Calculated properties

Task: estimate the PBEsol, harmonic, at constant volume result for Pt2CuZn [P4/mmm] (element: Zn).
Answer: constant-volume heat capacity at 298 K (PBEsol, harmonic approximation) 95.6 J/(mol K)

Task: estimate the PBEsol, harmonic, at constant volume result for ThBi [Fm-3m].
Answer: constant-volume heat capacity at 298 K (PBEsol, harmonic approximation) 49.0 J/(mol K)

Q: What does PBEsol, harmonic, at constant volume give for KLa2CuTeS3 [Cmcm] (element: K)?
A: The constant-volume heat capacity at 298 K (PBEsol, harmonic approximation) is 189.6 J/(mol K).

Task: estimate the PBEsol, harmonic, at constant volume result for cassiterite (tin(IV) oxide) (SnO2).
Answer: constant-volume heat capacity at 298 K (PBEsol, harmonic approximation) 56.4 J/(mol K)
Measurements on it find a heat capacity of 52.6 J/(mol K) (cassiterite, 298.15 K).

Q: What does PBEsol, harmonic, at constant volume give for TmPtZn4 [P63/mmc]?
A: The constant-volume heat capacity at 298 K (PBEsol, harmonic approximation) is 144.0 J/(mol K).

Q: What does PBEsol, harmonic, at constant volume give for magnesium hafnate (MgHfO3) [R3c]?
A: The constant-volume heat capacity at 298 K (PBEsol, harmonic approximation) is 95.5 J/(mol K).

Task: estimate the PBEsol, harmonic, at constant volume result for NaDyPb2 [P4/mmm].
Answer: constant-volume heat capacity at 298 K (PBEsol, harmonic approximation) 98.4 J/(mol K)

Task: estimate the PBEsol, harmonic, at constant volume result for ScAu4 [I4/m] (element: Au).
Answer: constant-volume heat capacity at 298 K (PBEsol, harmonic approximation) 120.5 J/(mol K)

Task: estimate the PBEsol, harmonic, at constant volume result for cadmium diarsenide (CdAs2) [Pna21].
Answer: constant-volume heat capacity at 298 K (PBEsol, harmonic approximation) 71.1 J/(mol K)

Task: estimate the PBEsol, harmonic, at constant volume result for Ba4N2ClF [R-3m].
Answer: constant-volume heat capacity at 298 K (PBEsol, harmonic approximation) 191.2 J/(mol K)

Task: estimate the PBEsol, harmonic, at constant volume result for NdSbTe [P4/nmm].
Answer: constant-volume heat capacity at 298 K (PBEsol, harmonic approximation) 73.2 J/(mol K)
Experiment gives it a heat capacity of 74.01 J/(mol K) (tetragonal ZrSiS-type, single crystal, 295 K, relaxation calorimetry).

Task: estimate the PBEsol, harmonic, at constant volume result for Th2(CN2)N2 [P-1].
Answer: constant-volume heat capacity at 298 K (PBEsol, harmonic approximation) 128.8 J/(mol K)